First-principles data

Task: estimate the PBE result for KTaO₃ (Pm3̄m) (under biaxial strain of -1.2% in the (001) plane).
Answer: volume per atom 12.8 A^3/atom
In the lab, unstrained KTaO3 (Pm-3m) shows a volume of 12.69 Å³/atom (298 K, diffraction).